DFT results

fluorite-type lanthanum dihydride (Fm-3m, #225), biaxially strained by -1.5% in the (001) plane, cell otherwise fixed; r2SCAN meta-GGA; density of states within about 0.2 eV of the Fermi level 0.297 states/eV per atom; mean Fermi velocity 5.429 10⁵ m/s; Drude plasma energy (mean over directions) 4.053 eV; Drude plasma energy (in the basal plane) 4.081 eV; Drude plasma energy (along c) 3.994 eV; resistivity times mean free path, ρλ (mean over directions) 16.94 10⁻¹⁶ Ω m²; vs experiment: LaH2 (Fm-3m): plasma energy 3.88 eV (film, ellipsometry)
zinc, (10-10) surface slab, ~11 Å thick, outermost Zn replaced by Pb; DFT (PBEsol); density of states within about 0.2 eV of the Fermi level 0.332 states/eV per atom
WMoCSi (Pmm2); vdW-DF2; density of states within about 0.2 eV of the Fermi level 0.519 states/eV per atom; mean Fermi velocity 3.434 10⁵ m/s
TaVC2 (P-3m1); PBEsol+SOC; density of states within about 0.2 eV of the Fermi level 0.563 states/eV per atom; mean Fermi velocity 3.352 10⁵ m/s